Computed values

crystal  space group  system  functional  result  expt.
trigonal ordered AlP0.5As0.5  P3m1, trigonal  +1.2% (11-20) biaxial strain  PBE  volume 23 Å³ per atom  -
KPt2S3  R-3m  -  HSE06  calculated band gap 2.1 eV  -
rhombohedral MnSn3Se4  R3, rhombohedral  -  r²SCAN  largest atomic moment 4.25 μB; magnetisation 0.00 T; lead of parallel spins over the best other order -22 meV per magnetic atom  -
monoclinic yttrium niobate  P21, monoclinic  (100) face, 10.2 Å slab  PBEsol  calculated band gap 2.8 eV  bulk YNbO4 (C2/c): band gap = 4.4 eV (transmittance)